Table 2. First ionisation energy of some elements
Element	IE (eV)
selenium	9.75
rubidium	4.18
Cf	6.28
phosphorus	10.49
Bk	6.20
bismuth	7.29